DFT results

formula	symmetry	case	functional	calculated band gap Eg [eV]	experiment
Ba(N₃)₂	C2/m, #12	-	HSE06	4.74	-
TlPbTeI	Cmc2₁, #36	-	HSE06	1.68	-
CaBe₃O₄	Ama2, #40	-	r2SCAN	4.56	-
KAg₃TiS₄	P4̄3m, #215	-	DD-r2SCANH with spin-orbit coupling	3.05	-
Ag3Sb	Pmm2	-	r2SCAN	0.00	Ag3Sb (phase not stated): band gap = 0 eV (metallic, no gap)
RuOCl2F	C2/m	-	r2SCAN+rVV10	0.60	-
LiVO₃	R3c, #161	-	HSE06	3.76	LiVO3 (C2/c): band gap = 3.1 eV (powder, 295 K, diffuse reflectance)
Ta₂C	Pnnm, #58	spin polarization neglected	PBE	0.00	Ta2C (hexagonal L'3 type, P63/mmc): band gap = 0 eV (a metal, no gap)
ScZr2O5Br	Pmn21	-	r2SCAN+D4	3.01	-
TlVO2(TeO3)	Pna21	-	HSE06	3.54	-
LiRhZr₂S₆	R3̄, #148	-	r2SCAN+rVV10	1.55	-
YFe₃	Pm3̄m, #221	-	r2SCAN	0.00	-
Ag₂Ni₃Sn₂	C2/m, #12	-3.6% biaxial (001) strain at constant perpendicular cell length	PBEsol	0.00	-
Sc₄AgRh₃	Im3̄m, #229	-	PBEsol	0.00	-
Li9Ag3Bi4	P-43m	-	HSE06	0.10	-
rutile GeO₂	P4₂/mnm, #136	-0.8% [100] uniaxial strain	GW (G₀W₀@PBEsol)	3.70	unstrained GeO2 (rutile, P42/mnm): band gap = 4.68 eV
NaCuNiF₆	Pc, #7	-	r2SCAN+U	1.25	-
BIBO (BiB₃O₆)	-	-	HSE06	5.22	band gap = 4.55 eV (single crystal)
LiMgIn	I4mm, #107	-	PBEsol	0.00	-
Al₃PSb₂	I4̄m2, #119	-	GW (G₀W₀@PBE)	1.50	-
AgAsSe	R-3m	-	HSE06	0.00	-
HfZrO4	P-4m2	-	LDA	4.21	-
LiBaSb	P63/mmc	-	HSE06	1.29	-
Cu₃Cr₃S₄I₄	R3m, #160	-	r2SCAN	0.07	-
RbInSe₂	I4̄2d, #122	-	HSE06	2.17	-
Ti₂GeO₆	C2/m, #12	-	HSE06	3.87	-
MoSi₃C₄	P3m1, #156	-	PW91	0.00	-
La₂Cu₉Al₈	R3̄m, #166	-	r2SCAN	0.00	-
RhIr	P4/mmm, #123	-	r2SCAN	0.00	-
CsI	Fm-3m	-	PBEsol	3.91	CsI (Pm-3m): band gap = 6.2 eV
ordered In₀.₅Ga₀.₅S	P3m1, #156	-	HSE06@PBE	1.77	-
chalcopyrite ZnGeP₂	I4̄2d, #122	-	DD-RSH-CAM with spin-orbit coupling	1.89	band gap = 2.0 eV (single crystal, absorption edge and electroreflectance)